Computed values

Compound, Space group, experiment, Theory, Volume [Å³/atom]
xenon, Fm-3m, -, DFT (LDA), 49.3
tetragonal scheelite BiVO4, I41/a, BiVO4 (Pbcn): volume = 13.51 Å³/atom (diffraction), r2SCAN+D3(BJ)-ATM, 12.6
As7Hg8P8Tc, P1, -, r2SCAN+rVV10, 23.6
cesium yttrium manganese chloride CsYMnCl6, P312, -, DFT-PBEsol, 32.9